Calculated properties

[r2SCAN meta-GGA] Mo₁₀Ag₆O₃₃ (space group #2): energy above the convex hull = 15 meV per atom, crystal binding energy relative to isolated atoms = 5.15 eV atom⁻¹, theoretical density = 5.44 g/cc; vs experiment: density = 5.26 g/cm³ (single crystal, X-ray density)
[r2SCAN meta-GGA] Sn₄Cu (space group #139): nearest-neighbour bond length d(Cu–Sn) = 2.76 angstrom
[r2SCAN meta-GGA] PdNi₃Ti₂ZrAs₄ (space group #6): formation energy from the elements = -0.78 eV atom⁻¹
[r2SCAN + spin-orbit coupling] spinel Cr₂HgS₄: orbital moment of Cr for a-axis magnetisation = -0.022 μB
[HSE06 hybrid DFT] Bi₂Pb₇ (space group #162), -2.4% biaxial strain parallel to (0001): cell volume per atom = 30.3 Å³ per atom
[r2SCAN+U] maricite-type VMnAgO₄: electron effective mass m_n* (density of states) = 1.2 mₑ, effective DOS N_c (T = 300 K) = 3.4e+19 cm^-3, ΔE to next CB (same spin) = 0.07 eV, hole mass = 6.1 mₑ, DOS effective mass m*_DOS (holes) = 13 mₑ, valence-band effective DOS at 300 K = 1.2e+21 cm^-3
[r2SCAN meta-GGA] Rh₃MgY₂ (space group #164): ⟨q_Bader⟩(Y) = 1.60 e, ⟨q_Bader⟩(Mg) = 1.55 e, ⟨q_Bader⟩(Rh) = -1.59 e
[r2SCAN shifted to the HSE06 gap] ZrBaO₃ (space group #140): n_∞ = 2.04, high-frequency dielectric constant = 4.16, optical constant n at 589 nm = 2.08, double refraction at long wavelengths = 0.001, double refraction for 589 nm light = 0.001, constringence = 36; vs experiment: ZrBaO3 (Pm-3m): electronic permittivity = 4
[r2SCAN with the gap of HSE06, with independent particles] SrCa3Hf4O12 (space group Pm): largest principal refractive index in the long-wavelength limit = 1.96, effective single-oscillator energy = 10.4 eV
[r2SCAN+rVV10] VTc(100)/TiO₂(100) [P4₂/mnm] interface (remark: this method failed a lab check: work of separation): work of separation W_sep = 2.74 J m-2
[MACE-MPA-0 (machine-learned potential)] TiNbAl (space group P63/mmc), +1.2% shear strain between [11-20] and [1-100] (remark: without LO-TO splitting): ω_max(Γ) = 350 1/cm
[r2SCAN meta-GGA] Nb₂Cs₅S₄Br₉ (space group #71), neutral Va_Cs (6-fold site), calculated in a cell of 40 atoms: average outward displacement of the defect's nearest neighbors = 0.102 angstrom, largest displacement of a host atom = 0.268 angstrom
[HSE06 + spin-orbit coupling] Nb₃Sb₂Te₅ (space group #217), n-type conduction: Seebeck coefficient S at T = 300 K and doping concentration 1e+18 cm⁻³ = -466 μV/K, Seebeck coefficient S at T = 300 K and doping concentration 1e+19 cm⁻³ = -280 μV/K, Seebeck coefficient S at T = 300 K and doping concentration 1e+20 cm⁻³ = -154 μV/K, Seebeck coefficient S at T = 300 K and doping concentration 1e+21 cm⁻³ = -67 μV/K
[r2SCAN+U] CrMn₂F₆ (space group #136): average Bader volume of Mn = 10.2 Å^3, average Bader volume of Cr = 10.6 Å^3, average Bader volume of F = 14.3 Å^3
[r2SCAN meta-GGA] VNi2Pt2 (space group C2/c): plasma frequency ω_p = 2.63 eV, root-mean-square Fermi velocity = 1.86 ×10⁵ m/s, bulk resistivity × electron mean free path = 14.6 ×10⁻¹⁶ Ω m², lowest plasma frequency ω_p = 2.43 eV, maximum Drude plasma frequency = 2.98 eV, product of bulk resistivity and mean free path (ρ_0λ) along the optimal axis = 11.8 ×10⁻¹⁶ Ω m²
[r2SCAN+rVV10] C₁₅H₁₁BrO₃S (space group #2): S 3p electron count per atom (filled states) = 1.7, sulfur 3p band centre (filled states only, valence band top at zero) = -7.41 eV, Br 4p electron count per atom (filled states) = 4.9, bromine 4p band centre (filled states only, valence band top at zero) = -2.55 eV
[r2SCAN meta-GGA] Ta₉Co₂S₆(112̄0) surface (space group #189), outermost layer S (out of Ta₂S), subsurface 2 Ta and Ta: workfunction = 3.35 eV
[r2SCAN+U] PaMnBiO₆ (space group #149): energy separation to the next valence band of the same spin = 0.46 eV
[r2SCAN meta-GGA] In₂Sr₃Si₄ (space group #12): Im ε_inter at ħω = 3 eV = 22, Im ε_inter at ħω = 5 eV = 6.4
[r2SCAN meta-GGA] Ga₁₃Nb₅ (space group #65): cell volume per atom = 15.9 Å³ per atom; vs experiment: volume = 15.99 Å³/atom (diffraction)
[the study of doping limits (r2SCAN, against HSE06's band edges)] Cu₂BaGeS₄ (space group #152): E_C − E_F at the n-type doping limit = 1.04 eV, VBM-referenced Fermi energy at the hole-doping limit = 0.17 eV
[r2SCAN meta-GGA] Ga₆ZnRh₅ (space group #71): Rh-4d N(E_F) per eV per Rh atom = 0.31, Zn-3d N(E_F) per eV per Zn atom = 0.010, Ga-4s N(E_F) per eV per Ga atom = 0.047, Ga-4p N(E_F) per eV per Ga atom = 0.16
[r2SCAN+rVV10] Fe3Al (space group Fm-3m), Re substituting for Fe (next to 8 Fe), 1 in 24: DOS within ~0.4 eV of E_F = 0.813 states/eV per atom, spin polarization near E_F = -45.96 %, maximum local spin moment = 2.743 μB
[r2SCAN+rVV10 with HSE06 band edges] Pnma SrCO3(001) on P-4m2 AlGaAs2(112) [zincblende (110)]: band offset VBM(film) − VBM(substrate) = -2.53 eV, band offset CBM(film) − CBM(substrate) = 2.12 eV
[r2SCAN meta-GGA] NiMgCa (space group #62): Ca-3d N(E_F) per eV per Ca atom = 0.30, Ni-3d N(E_F) per eV per Ni atom = 0.35
[r2SCAN meta-GGA] InY₂RbS₄ (space group #187), -1% biaxial strain parallel to (112̄0): softest optical mode frequency at q = 0 (negative if unstable) = 38.66 1/cm, direction-averaged optical dielectric constant = 5.736, orientationally averaged refractive index in the long-wavelength limit = 2.395
[r2SCAN meta-GGA] BaMgRhSi (space group P4/nmm): Im ε_inter at ħω = 3 eV = 9.1, Im ε_inter at ħω = 5 eV = 3.9
[r2SCAN+rVV10] C17H14N2O3 (space group P-1): energy above the convex hull = 195 meV per atom, crystal binding energy relative to isolated atoms = 5.23 eV atom⁻¹, theoretical density = 1.50 g/cc
[r2SCAN+U] CrAuF₆ (space group #148): valence-band effective DOS at 300 K = 1e+21 cm^-3, energy separation to the next valence band of the same spin = 0.00 eV, energy offset to the valence-band maximum of the other spin channel = 0.27 eV
[r2SCAN meta-GGA] In₉Zn₄Ca₁₁ (space group #65): cell volume per atom = 26.3 Å³ per atom
[r2SCAN meta-GGA] RhNi₂Sb (space group #123): resistivity–mean free path product along the worst axis = 23.3 ×10⁻¹⁶ Ω m²
[HSE06 hybrid DFT] Rh₂K₃O₆ (space group #148): computed smallest direct band-gap energy E_g,dir = 0.87 eV